DFT results

AuBiPd4 (#12)
functional: r2SCAN meta-GGA
volume: 17 Å³ per atom

As2HfNiSr (#119)
functional: PET-OMat-S (machine-learned potential)
volume: 22 Å³ per atom

alpha-Zr (P63/mmc)
functional: WC
volume: 22 Å³ per atom
experiment: volume 23.28 Å³/atom (diffraction)

Sc4GaO (Cmcm)
functional: r2SCAN meta-GGA
volume: 18 Å³ per atom

Bi2GeO5 (#36), -1.2% uniaxial strain along [010]
functional: DFT (PBEsol)
volume: 14 Å³ per atom
experiment: unstrained Bi2GeO5 (Cmc21): volume 14.46 Å³/atom (diffraction)

AsSbSeTe2 (C2), at 3 GPa
functional: DFT-LDA
volume: 26 Å³ per atom

Zn3Al (I4/mmm)
functional: HISS
volume: 15 Å³ per atom

Ba2Co3Rh3Pb4 (P6/mmm), 2 + 2 superlattice
functional: HSE06 hybrid DFT
remark: doubtful
volume: 23 Å³ per atom